Formula  Space group  System  Method  Remark  Calculated band gap [eV]  expt.
Sr2Cu2SSeF2  P4mm  -  GGA-PBEsol  -  1.46  -
Ba2CeTcO6  Fm-3m  -  r²SCAN  -  0.90  -
Cs2KPdF6  I4/mmm  -  r²SCAN  -  1.15  -
CaSi(PO4)2  C2/m  -  r²SCAN  -  6.39  -
stannite-type Cu2ZnSnSe4  -  -  HSE06  -  0.61  Cu2ZnSnSe4 (tetragonal, I-4): band gap = 1.0 eV
Ba6AuP  P-31c  -  r²SCAN  -  0.00  -
ZrO2  Pca21  strained +3.6% in shear between [001] and [010]  ωB97X  -  10.69  unstrained ZrO2 (phase not stated): band gap = 5.7 eV (approximate)
gillespite-type CaCrSi4O10  -  -  HSE06  -  4.45  -
Pb3Sn2S2Se3  R3m  -0.5% (11-20) biaxial strain  HISS+SOC  -  0.51  -
Ga2Al3N5  I4/mmm  -  r²SCAN  -  2.60  Al0.6Ga0.4N (alloy, wurtzite, P63mc): band gap = 4.72 eV (film, 295 K, optical transmission)
AgSe  Pa-3  -  HSE06  -  1.87  -
YAlN2  P3m1  -  HSE06  -  2.86  -
Cs2InF5  P4/mmm  (001)-plane biaxial strain: +1.5%, cell clamped out of plane  GGA-PBEsol  -  5.07  -
AgAuGeO2  C2/c  -  HSE06  -  1.87  -
Mg2NiN2  C2/m  -  r²SCAN  -  0.00  -
GeSi7  R3m  -  B3LYP  -  1.75  -
C9H20O4S2  P-1  -  HSE06  -  7.25  -
TlCu(SeO4)2  R-3  -  r²SCAN  -  0.74  -
Al2Se5  I4/m  +1% (001) biaxial strain  r2SCAN+D3(BJ)-ATM  -  1.91  -
Ag2Ga2SSe3  P1  -  GGA-PBEsol  -  0.00  -
Tb2Sn2O7  Fd-3m  -  HSE06  4f levels left out  4.54  -
CsSbH2Br8  P-1  -  HSE06  -  2.00  -
CsCa(CO3)2  C2/c  -  HSE06  -  0.00  -
HfSn2S4Se2  C2/m  -  optB86b-vdW  -  0.44  -